Simulation summary

formula & symmetry & system & experiment & method & remark & result \\
\hline
HfN & P63/mmc & - & HfN (Fm-3m): volume 11.53 Å³/atom (diffraction) & r²SCAN & - & volume 12 Å³/atom \\
+2 charge state of defect configuration 891754 in 4H-SiC (2 Cl and 1 H added) & - & - & - & r²SCAN & - & energy from the start -1.45 eV \\
SnGeS4 & P3m1 & neutral Ge interstitial, 24-atom cell & - & PBE+D3(BJ) & doubtful: the moment doesn't fit the electron count, so bands are partly filled on this k-mesh & net spin moment of the cell 0.507 μB; largest spin moment on one atom 0.066 μB \\
orthorhombic AgCsCl2 & - & - & - & GGA-PBE & - & density 4.10 g/cm³; energy above competing phases 9 meV/atom; cohesive energy 2.78 eV/atom \\
monoclinic AlSrH3 & P21/m, monoclinic & - & - & HSE & - & formation energy -0.4 eV/atom \\
rhombohedral In4PAs3 & R3m, rhombohedral & (0001) in-plane biaxial strain of +4.5%, no out-of-plane cell relaxation & - & PBE+D3(BJ) & - & energy relative to the unstrained cell 43.35 meV/atom; mean in-plane stress, positive in tension 4.856 GPa \\
tetragonal NbTaHfN3 & I4mm, tetragonal & - & - & PET-MAD-S 1.6 (machine-learned potential) & - & elastic constant C44 85.19 GPa; Poisson's ratio (Hill average) 0.288; longitudinal speed of sound in a polycrystal 5.792 km/s; transverse speed of sound in a polycrystal 3.162 km/s; elastic Debye temperature 470.4 K \\
cubic Ga2CaO4 & Fd-3m, cubic & - & - & r²SCAN & - & density 4.93 g/cm³; cohesive energy 5.10 eV/atom \\